DFT results

Within r2SCAN+rVV10, from the optical spectrum, Pd3Pb2Te2 [Pmmn] is found to have an ωp,intra of 3.13 eV.
Within r2SCAN+rVV10, Li2Si4O9 [P-1] is found to have a density of 2.15 g/cc and a cohesive energy (E_coh) of 6.10 eV/atom.
Au2NaK3As2 [P2_1/m] was studied in r²SCAN, where its ε∞ equals 7.49.
Nb2InC MAX phase [P63/mmc] was studied in r²SCAN, where its hyperbolic bandwidth equals 0.00 eV, its metric chroma (C*) equals 6, its lightness index L* equals 74, its a* (CIE 1976 L*a*b*) equals 2, its colour coordinate b* equals -5 and its minimum principal-axis plasma energy ħω_p,min equals 3.18 eV.
Within r2SCAN+rVV10, Gd3RbN2F4 [P-3m1] is found to have an enthalpy of formation of -3.00 eV/atom.
CdCl2-type CdBr2 (at 1 GPa) was studied in PBE+D3(BJ), where its wavenumber of the lowest-lying optical phonon at the Brillouin zone centre (negative if imaginary) equals 80.57 cm-1, its mean κ_lat (T = 300 K) equals 1.953 W m-1 K-1, its lattice contribution to the thermal conductivity normal to the c axis at 300 K equals 2.393 W m-1 K-1 and its κl,avg (300 K, no isotope scattering) equals 1.961 W m-1 K-1.
Within r²SCAN, Ni3Na2S4 [Fmmm] is found to have a density of 3.58 g/cc and a cohesive energy (E_coh) of 3.85 eV/atom.
An isolated sheet of In2SeS [R3m] (4 layers) was studied in PBE+D3(BJ), where its cleavage energy equals 0.31 J/m2.
PtO2 [C2/m] (temperature: 300) was studied in Boltzmann equation in PET-MAD, on a structure that the potential relaxed and DFT didn't, where its direction-averaged lattice thermal conductivity at 300 K from the phonon BTE with a machine-learning interatomic potential equals 55.53 W m-1 K-1, its phonon thermal conductivity in the direction of highest conductivity at 300 K from Boltzmann transport calculations with an ML potential equals 101.08 W m-1 K-1, its lowest principal lattice thermal conductivity (LTC) at 300 K from a phonon BTE calculation with a machine learning potential (MLP) equals 24.01 W m-1 K-1, its κph anisotropy ratio (max/min, 300 K, MLFF + BTE) equals 4.21, its direction-averaged LTC in the isotopically pure limit at 300 K (MLP-based phonon BTE) equals 56.27 W m-1 K-1 and its mean relative phonon linewidth at 300 K (BTE, machine-learning potential) equals 0.5 %.
Within r²SCAN, CdKCsO2 [Pnma] is found to have an enthalpy of formation of -1.23 eV/atom.
KMg3In2 [P6/mmm] was studied in r²SCAN, where its density equals 3.32 g/cc, its formation energy with respect to competing phases equals 86 meV atom⁻¹, its cohesive energy (E_coh) equals 1.88 eV/atom and its density of states at the Fermi level equals 0.55 per eV per atom.
Within PBE, AlCuTi2 [P4/mmm] (remark: doubtful: it includes the strain energy of another functional's geometry) is found to have an enthalpy of formation of -0.25 eV/atom.
Within r²SCAN, Ba2MnIF5 [P21/m] is found to have a density of 5.01 g/cc, a formation energy with respect to competing phases of 22 meV atom⁻¹ and a cohesive energy (E_coh) of 4.85 eV/atom.
Experimentally, CdTe (F-43m) has a band gap of 1.45 eV (bulk). CdTe [P6_422] was studied in r2SCAN+rVV10, where its calculated VBM–CBM gap equals 0.64 eV.
Experiment gives unstrained SiO2 (P42/mnm) an optical gap of 8.75 eV (single crystal, 290 K, optical absorption threshold). Within HSE06@PBE, beta-cristobalite SiO2 [I-42d] (+0.75% biaxial strain in the (001) plane) is found to have a calculated direct gap Eg,dir of 7.674 eV.
Within r²SCAN, Heusler SnTiRh2 is found to have a mean atomic volume of 15.7 Å^3/atom.
InGeTe3 [R-3] was studied in r2SCAN+rVV10, averaged at 300 K, where its direction-averaged hole mass equals 0.52 m_e.
GaPdLi2 [F-43m] was studied in PET-OMAD-S (machine-learned potential), where its bulk modulus K equals 73 GPa.
antifluorite Li2Te [Fm-3m] was studied in PBEsol, where its calculated direct gap Eg,dir equals 3.142 eV.
Within PBEsol, Ti2CN [P4/mmm] is found to have a mean atomic volume of 9.6 Å^3/atom.
AuPdLa2 [P2_1/m] was studied in r²SCAN, where its mean atomic volume equals 26.6 Å^3/atom.
GaPdY [Pnma] (wavelength: 633, thickness: 10) was studied in PBE, where its minimum principal-axis plasma energy ħω_p,min equals 3.03 eV, its reflectance R at λ = 633 nm equals 58 %, its plasmonic quality factor −ε1/ε2 at 633 nm equals 0.45, its lightness index L* equals 75, its a* (CIE 1976 L*a*b*) equals 5 and its colour coordinate b* equals 7.
Experimentally, TiO2 (phase not stated) has a formation enthalpy of -944.7 kJ/mol (298 K). TiO2 [Pnma] was studied in r²SCAN, where its enthalpy of formation equals -3.26 eV/atom.
Ag2CuF4 [P21/c] was studied in PBE, where its density equals 5.69 g/cc, its formation energy with respect to competing phases equals -16 meV atom⁻¹ and its cohesive energy (E_coh) equals 3.09 eV/atom.
Within LDA, B1 BaTe (+1.5% uniaxial strain along [110], other dimensions held) is found to have a calculated direct gap Eg,dir of 2.183 eV.
In experiments on Ba2As (I4/mmm), the volume is 38.07 Å³/atom (diffraction). Within r2SCAN+rVV10, Ba2As [Pnma] is found to have a mean atomic volume of 36.3 Å^3/atom.
In experiments on Ag2F (P-3m1), the resistivity is 90.9 μΩ cm (in the basal plane, 295 K, conductivity, along metallic layers). Within PBEsol, silver subfluoride (Ag2F) [P-3m1] is found to have a wavenumber of the lowest-lying optical phonon at the Brillouin zone centre (negative if imaginary) of 80.81 cm-1, a basal-plane resistivity due to electron-phonon scattering at 300 K of 10.17 μΩ·cm, an e-ph resistivity at 300 K (I ∥ c) of 54.99 μΩ·cm, an electron-phonon coupling constant λ of 0.270 and a mean free path of electrons at 300 K of 16.86 nm.
Cr2SbAsO6 [R3] was studied in r²SCAN, where its maximum local magnetic moment equals 2.33 μB, its saturation magnetisation μ_0M_s equals 0.00 T and its energy change from FM to the most stable non-FM ordering equals -96 meV per magnetic atom.
Within r²SCAN, CuNi2Ti [P4/mmm] is found to have a calculated VBM–CBM gap of 0.00 eV.
SnCaRb2Po4 [I-42m] was studied in HSE06, where its calculated direct gap Eg^dir equals 1.49 eV and its calculated band-gap energy (incl. SOC) equals 0.92 eV.
TcCsH8 [P-62m] was studied in r²SCAN, where its density equals 3.25 g/cc and its cohesive energy (E_coh) equals 2.69 eV/atom.
Within r2SCAN+U fit to orders, Monte Carlo, NiTcO3 [R-3] (transition: Néel) is found to have a Néel temperature TN from a fit to the energies of magnetic orderings of 553 K.